First-principles data

AgTaS2 (P63/mmc) was studied in HSE06, where its atomic volume equals 18 Å3/atom.
Within r²SCAN, zinc-blende BeSe (-0.75% [111] uniaxial strain) is found to have an atomic volume of 17 Å3/atom.
BaMg2PbSn (P4/nmm) was studied in r2SCAN+rVV10, where its atomic volume equals 30 Å3/atom.
fcc Pd (-1.2% [001] uniaxial strain) was studied in MEAM (force field), where its atomic volume equals 15 Å3/atom. Measurements on unstrained Pd (Fm-3m) find a volume of 14.71 Å³/atom (diffraction).